First-principles data

Task: estimate the r²SCAN result for Sc2Cr4Co3C3 (C2/c, no. 15).
Answer: plasma frequency 2.36 eV, rms Fermi velocity 1.89 ×10⁵ m/s, resistivity times mean free path 18.1 ×10⁻¹⁶ Ω m², lowest plasma frequency 1.29 eV, highest plasma frequency 2.81 eV and resistivity times mean free path along best axis 13.1 ×10⁻¹⁶ Ω m²

Q: What does r2SCAN+rVV10 give for the SiO2(101) (P4_12_12)/trigonal HfSe2(0001) interface?
A: The work of separation is 0.97 J/m², the shortest distance across is 1.94 Å and the interface dipole is 1.87 eV.

Task: estimate the r²SCAN result for Ir2CrGe (I4/mmm, no. 139).
Answer: colour CIELAB (L*) 81, colour CIELAB (a*) 2, colour CIELAB (b*) -3 and colour CIELAB (C*) 3

Task: estimate the r²SCAN result for La2Rh4ZnAs3 (P-4m2, no. 115).
Answer: plasma frequency 3.05 eV, rms Fermi velocity 3.60 ×10⁵ m/s, resistivity times mean free path 21.1 ×10⁻¹⁶ Ω m², lowest plasma frequency 1.77 eV, highest plasma frequency 3.52 eV and resistivity times mean free path along best axis 16.1 ×10⁻¹⁶ Ω m²

Q: What does r2SCAN+rVV10 give for the (100) face of palladium(IV) oxide (Pnma, no. 62)?
A: The surface energy is 1.09 J/m².

Q: What does GGA-PBEsol give for BaZnAsH (P3m1)?
A: The bulk modulus is 53 GPa.

Task: estimate the r2SCAN+D3(BJ) result for BF2 (P2_1/c, no. 14) (at 2 GPa).
Answer: lattice constant a 4.511 Å, lattice constant b 6.153 Å, lattice constant c 6.150 Å, density 2.354 g/cm³, mean distance to the nearest neighbour 1.321 Å and shortest distance from F to its first shell of neighbours 1.318 Å
Experiment gives BF2 (P21/c) a = 4.826 Å (single crystal, single-crystal X-ray diffraction, on the paper's own axes). Experiment gives BF2 (monoclinic, P21/c) at ambient pressure a density of 1.92 g/cm³ (calculated from unit cell).

Q: What does r²SCAN give for Au3Sb (Cmcm, no. 63)?
A: The interband ε2 (0.5 eV) is 88, the interband ε2 (0.75 eV) is 60, the interband ε2 (1 eV) is 45, the interband ε2 (1.25 eV) is 40, the interband ε2 (1.5 eV) is 35 and the interband ε2 (2 eV) is 20.

Q: What does r2SCAN+U give for La2MnO6 (C2/c)?
A: The isochoric specific heat at 298 K is 0.411 J/(g K).

Q: What does HSE06 + spin-orbit coupling give for electrons in Sb3O4Cl (P2/c)?
A: The Seebeck coefficient at 900 K (doping 1e+18 per cm³) is -743 μV/K, the Seebeck coefficient at 900 K (doping 1e+19 per cm³) is -545 μV/K, the Seebeck coefficient at 900 K (doping 1e+20 per cm³) is -348 μV/K and the Seebeck coefficient at 900 K (doping 1e+21 per cm³) is -166 μV/K.

Q: What does r2SCAN+U+rVV10 give for PbInCrCl6 (P312, no. 149)?
A: The electron density of states mass is 4.5 m_e, the effective density of conduction states at 300 K is 2.4e+20 per cm³, the distance to the next conduction band of its spin is 0.06 eV, the hole mass is 1.9 m_e, the hole density of states mass is 1.9 m_e and the effective density of valence states at 300 K is 6.8e+19 per cm³.

Task: estimate the r2SCAN+rVV10 result for C14H22 (P2_1/c, no. 14).
Answer: volume 8.0 Å³ per atom
In experiments on it, the volume is 8.55 Å³/atom (173 K, diffraction).

Task: estimate the r²SCAN result for TiNb6V (Cmmm, no. 65).
Answer: absorption of a small sphere in water (400 to 700 nm) 14 μm²/μm³ and absorption of a small sphere in water (700 to 1350 nm) 3.9 μm²/μm³

Q: What does r²SCAN give for ordered Ba0.5Ca0.5F (R-3m, no. 166)?
A: The elastic constant (C11) is 66.4 GPa, the elastic constant (C12) is 28.4 GPa, the elastic constant (C13) is 26.3 GPa, the elastic constant (C33) is 69.4 GPa, the elastic constant (C44) is 21.1 GPa and the elastic constant (C14) is -8.5 GPa.

Q: What does r²SCAN give for La8Co2C (C2/m, no. 12)?
A: The states at the Fermi level is 0.84 per eV per atom.

Q: What does r2SCAN+rVV10 give for Cd(H2PO3)2·H2O (P-1)?
A: The density is 3.00 g/cm³, the energy above competing phases is 9 meV/atom and the cohesive energy is 4.11 eV/atom.